Within PET-OMat-S (machine-learned potential), CrTiCN (space group P4/mmm, No. 123) (-2% uniaxial deformation along [100]) (remark: not the ground state) is found to have an energy relative to the unstrained structure of 3.064 meV/atom and an axial stress under uniaxial loading (tensile positive) of -5.284 GPa.
boron nitride (BN) (space group P-6m2, No. 187) (P-6m2 before relaxation) was studied in rVV10, where its E_f equals -1.35 eV/atom. When BN (phase not stated) is measured, the formation enthalpy is -254.4 kJ/mol, or -1.318 eV/atom (298 K).
Within G0W0 with the Wannier-Mott model (from r²SCAN), KLi2P (potassium lithium phosphide) (space group Fm-3m, No. 225) is found to have a lowest direct excitonic transition energy from G₀W₀ and the Bethe–Salpeter equation of 3.51 eV.
ReBeB (space group Pnma) was studied in DFT (PBE), where its bulk modulus B0 equals 291 GPa.
Within PET-OMAD-S (machine-learned potential), the Sc-Ag-Ga compound ScAg2Ga (space group Fm-3m, No. 225) is found to have a lowest optical phonon frequency at Γ (imaginary shown as negative) of 100.4 cm-1.
Within r²SCAN+rVV10, Rb2SrHgSb2 (space group Pmc21) is found to have a density of 5.60 g cm⁻³ and a cohesive energy per atom of 2.36 eV/atom.
KPb2Ta3O10 (potassium lead tantalum oxide) (space group P4/mmm, No. 123) was studied in DD-r²SCANH with spin-orbit coupling, where its computed Eg equals 3.89 eV.
wurtzite zinc sulfide (space group P6_3mc, No. 186) (+0.75% (0001) biaxial strain) was studied in DFT (PBEsol) (remark: without LO-TO splitting), where its highest-frequency Γ mode without LO–TO splitting equals 336 cm-1. In the lab, unstrained ZnS (F-43m) shows a highest zone-centre phonon of 277 cm⁻¹ (Raman scattering at room temperature).
barium tetraborate (BaB4O7) (space group C2, No. 5) was studied in DFT (PBE), where its density equals 4.44 g cm⁻³ and its cohesive energy per atom equals 6.64 eV/atom. When BaB4O7 (monoclinic, P21/c) is measured, the density is 3.57 g/cm³ (single crystal).
Within PW91, ordered Mg0.5Zn0.5Al2O4 (space group F-43m, No. 216) is found to have an E_f of -2.89 eV/atom.
Within DFT (r2SCAN), Hg2ReO4(OH) (space group P-1, No. 2) is found to have a volume per atom of 17.3 Å³ per atom.
niccolite (nickel arsenide) (-0.75% uniaxial deformation along [0001]) was studied in DFT (PBEsol), where its density of states within about 0.2 eV of the Fermi energy equals 0.565 states/eV per atom, its ⟨vF⟩ equals 5.666 10⁵ m/s, its orientationally averaged unscreened plasma frequency equals 6.564 eV, its intraband plasma energy for polarisation parallel to the basal plane equals 6.553 eV, its unscreened plasma frequency along c equals 6.585 eV and its directionally averaged resistivity–mean free path product equals 7.904 10⁻¹⁶ Ω m².
NaTl3(SeO3)2 (space group P-3m1, No. 164) was studied in r²SCAN+rVV10, where its E_f equals -1.09 eV/atom.
KS3Br (space group R3m, No. 160) was studied in DFT (PBEsol) (remark: doubtful), where its hole eff. mass (directional harmonic avg.) equals 3.355 m0.
AlSeBr (space group P3m1, No. 156) was studied in r²SCAN+D4, where its density equals 3.73 g cm⁻³. When AlSeBr (monoclinic, P21/m) is measured, the density is 2.98 g/cm³.
tetragonal thallium monoselenide (temperature: 300, carriers: electrons, doping: 19) was studied in AMSET in r²SCAN with spin-orbit coupling, where its AMSET-predicted Seebeck coefficient α at 300 K for 10¹⁹ cm⁻³ electron doping equals -224 μV K⁻¹.
Li2CuSb (lithium copper antimonide) (space group F-43m, No. 216) (+2% uniaxial deformation along [111]) was studied in PET-OMat-S (machine-learned potential), where its volume per atom equals 16.1 Å³ per atom.
Within r²SCAN+rVV10, cesium calcium iodide (CsCaI3) (space group P6_3/mmc, No. 194) is found to have an E_f of -1.83 eV/atom.
CrB-type YCo (space group Cmcm) was studied in PBEsol+DMFT at 600 K with a fixed double counting, paramagnetic, where its charge gap of the paramagnetic DMFT solution equals 0.0 eV, its ratio of the DMFT effective mass to the band mass equals 1.4, its DMFT Sommerfeld coefficient Cel/T per formula unit equals 6.9 mJ/(mol K²), its largest instantaneous local magnetic moment along one axis from DMFT equals 1.47 μB and its largest long-lived local moment along one axis in paramagnetic DMFT equals 0.3 μB.
monoclinic Bi5O7I was studied in HSE06+D3, where its total magnetic moment per atom equals 0.00 μB/atom.
AlBNP (space group P3m1, No. 156) (+0.8% (0001) biaxial strain) was studied in HSE06@PBE, where its computed lowest direct band-gap energy E_dir equals 2.135 eV.
CdZn3SeTe3 (space group P3m1) (at 3 GPa) was studied in DFT (r2SCAN), where its computed lowest direct band-gap energy E_dir equals 0.751 eV.
Within r²SCAN+rVV10, InSn2Br5 (indium tin bromide) (space group I4/mcm, No. 140) is found to have a conduction-band density of states effective mass of 1.15 m0, a smallest principal value of the conduction-band effective mass tensor of 0.31 m0, a CB to CB+1 separation ΔE at the CBM k-point of 0.87 eV, a density of states effective mass of holes mdh of 4.17 m0, an effective hole mass mh* along the direction of smallest mass of 0.98 m0 and a largest principal effective mass of holes of 1.31 m0.
Within DFT (r2SCAN), Na4V2O7 (sodium vanadium oxide) (space group C2, No. 5) is found to have an E_f of -2.39 eV/atom. Experimentally, Na4V2O7 (phase not stated) has a formation enthalpy of -2917 kJ/mol, or -2.326 eV/atom (hexagonal).
Within PBEsol+DMFT at 600 K with a fixed double counting, paramagnetic, MnCoGe (manganese cobalt germanide) (space group Pnma, No. 62) (double counting: fixed, kelvin: 600) is found to have a charge gap of the paramagnetic DMFT solution of 0.0 eV, a largest long-lived local moment along one axis in paramagnetic DMFT of 3.3 μB and a largest instantaneous local magnetic moment along one axis from DMFT of 3.47 μB.
Cr3F7 (chromium fluoride) (space group P-1, No. 2) was studied in r²SCAN+U, where its max. atomic moment equals 2.95 μB, its μ0M equals 0.00 T and its min(E_non-FM) − EFM equals -31 meV per magnetic atom.
the Au-Cd compound AuCd (space group P6_3/mmc, No. 194) was studied in DFT (PBEsol), where its lowest optical phonon frequency at Γ (imaginary shown as negative) equals 83.61 cm-1.
Within r²SCAN+rVV10, ordered K0.5Na0.5AlSe2 (space group I422, No. 97) is found to have a density of 3.71 g cm⁻³, a formation energy with respect to competing phases of 26 meV/atom and a cohesive energy per atom of 3.79 eV/atom.
Within DFT (r2SCAN), UFeSi (uranium iron silicide) (space group Pnma, No. 62) is found to have a density of 10.77 g cm⁻³, a formation energy with respect to competing phases of -6 meV/atom, a cohesive energy per atom of 5.29 eV/atom and a Fermi-level density of states of 0.74 per eV per atom.
Cu2CdSiSe4 (space group I-4, No. 82) was studied in HSEsol, where its E_f equals -0.51 eV/atom.
Ac3GaO6 (actinium gallium oxide) (space group Cmc2_1, No. 36) was studied in r²SCAN, averaged at 300 K, where its average hole effective mass equals 5.05 m0.
Within DFT (r2SCAN), MgPd5Se (space group P4/mmm) is found to have a volume per atom of 16.0 Å³ per atom.